DFT results

[rVV10] trigonal SrH2SeS (P3m1): calculated bandgap energy = 2.82 eV
[GGA-PBEsol] YFe2GeSi (I4mm), +0.75% biaxial strain in the (001) plane: calculated bandgap energy = 0.00 eV
[WC] TiRh5 (Cmmm), +1% uniaxial strain along [001]: calculated bandgap energy = 0.00 eV
[r2SCAN+U] trigonal RaCo2F6 (P-31m): calculated bandgap energy = 3.89 eV
[HSE] Sc2ZnGeO6 (R3): calculated bandgap energy = 5.27 eV
[HSE] Li8Mg3Zn3S10 (Pmm2): calculated bandgap energy = 3.95 eV
[HSE] hexagonal Cs5Tl9 (P-62m): calculated bandgap energy = 0.00 eV
[HSE] triclinic ZnIn2Te2S2 (P1): calculated bandgap energy = 1.79 eV
[r²SCAN] hexagonal CuAl (P-6m2): calculated bandgap energy = 0.00 eV; vs experiment: CuAl (body-centered orthorhombic): band gap = 0 eV (metallic, no gap)
[HSE] monoclinic Na2BiNpSe4 (P2/m): calculated bandgap energy = 1.60 eV
[HSE] Zr3TaC2N2 (R-3m): calculated bandgap energy = 0.00 eV
[HSE] Ti3PSe3 (I4132): calculated bandgap energy = 0.22 eV
[r2SCANh] cubic Ba2TlTaO6 (Fm-3m), uniaxially strained by +0.8% along [001]: calculated bandgap energy = 3.76 eV
[HSE] Ba2Ta2O7 (Imma): calculated bandgap energy = 4.53 eV
[HSE] SrGaRuO5 (C2/c): calculated bandgap energy = 2.34 eV
[LDA] monoclinic AgGa2S3Br (Cm), in the unit cell of AgGa2S3I: calculated bandgap energy = 1.05 eV
[HSE] monoclinic K3HoAc2Se6 (C2/m) (remark: 4f levels left out): calculated bandgap energy = 3.12 eV
[evGW0] cubic titanium(IV) carbonate (Pa-3): calculated bandgap energy = 4.99 eV
[HSEsol] cubic RuCoGaGe(110) slab (F-43m), film thickness 4.2 Å: calculated bandgap energy = 0.00 eV
[HSE] monoclinic Cu2HgGeSe3S (Cm): calculated bandgap energy = 0.62 eV
[HSE] trigonal ZnTiTeO6 (P-31c): calculated bandgap energy = 4.12 eV
[r²SCAN] monoclinic NaMgScTeO6 (P21): calculated bandgap energy = 4.06 eV
[HSE12s] tetragonal Ag4Ni4Bi (I4/mmm): calculated bandgap energy = 0.00 eV
[HSE] orthorhombic KOsCl2F6 (Pmmn): calculated bandgap energy = 3.70 eV
[HSE06, corrected for spin-orbit coupling] BiCuOSe (P4/nmm): calculated bandgap energy = 0.74 eV; vs experiment: band gap = 0.8 eV (ZrSiCuAs type, indirect)
[r2SCAN+rVV10] trigonal silver telluride (P-3m1): calculated bandgap energy = 0.11 eV; vs experiment: Ag2Te (P21/c): band gap = 0.06 eV
[WC] trigonal FeCoIn (P3m1): calculated bandgap energy = 0.00 eV
[GGA-PBEsol] tetragonal MgScHf (P4/nmm): calculated bandgap energy = 0.00 eV
[HSE] cubic CsMoF7 (Pa-3): calculated bandgap energy = 5.36 eV
[B3LYP] cubic Mg3Al2Si3O12 (Ia-3d): calculated bandgap energy = 7.37 eV; vs experiment: band gap = 8.7 eV (pyrope, 300 K, normal-incidence specular reflectance)
[HISS] CaPd3Au2 (P6/mmm): calculated bandgap energy = 0.00 eV
[HSE] tetragonal silicon carbide (P42/mnm): calculated bandgap energy = 2.96 eV; vs experiment: SiC (phase not stated): band gap = 3.0 eV (300 K, hexagonal polytype, c = 15.117 A)